Simulation summary

## Cs1 I1 (Fm3̄m)
DD-r²SCANH with spin-orbit coupling results
calculated energy band gap: 6.27 eV
measured: Cs1 I1 (Pm-3m): band gap = 6.2 eV

## Al4 Mo1 (Im3̄m)
DFT-r2SCAN results
calculated energy band gap: 0.21 eV

## F6 O11 Tc4 (P1̄)
r²SCAN+rVV10 results
calculated energy band gap: 2.09 eV

## Rb2LiCl3 (P4/nmm)
DFT-HSE06 results
calculated energy band gap: 6.34 eV

## Ac1 Cs1 Te2 (R3̄m)
DFT-HSE06 results
calculated energy band gap: 2.51 eV

## Ga2 Nb1 (Pnma)
DFT-r2SCAN results
calculated energy band gap: 0.00 eV

## Co1 H5 Mg2 (I4mm), start: HSE06
GW (G0W0 from HSE06) results
calculated energy band gap: 1.49 eV
measured: Co1 H5 Mg2 (P4/nmm): band gap = 2.0 eV (empty Mg p-states to valence band edge, X-ray absorption and emission)

## rock-salt RbH (Fm-3m)
GW (G0W0 from PBE) results
calculated energy band gap: 5.12 eV
measured: optical gap = 4.91 eV (at an unstated temperature, by optical transmission)

## LaCo2B2 (I4/mmm), +3% uniaxial strain along [001]
DFT-r2SCAN results
calculated energy band gap: 0.00 eV
measured: unstrained LaCo2B2 (I4/mmm): band gap = 0 eV (metallic, no gap)

## Cs1 Ir1 O4 (C2/c)
DFT-HSE06 results
calculated energy band gap: 1.88 eV

## Na2Be(CO3)2 (C2)
DFT-HSE06 results
calculated energy band gap: 6.98 eV

## half-Heusler HfNiSn (F-43m), +2.4% biaxial strain in the (001) plane
GW (G0W0 from PBE) results
calculated energy band gap: 0.77 eV
measured: HfNiSn (F-43m): band gap = 0.49 eV (roughly, above 200 K, from the activation of conduction, on a single crystal)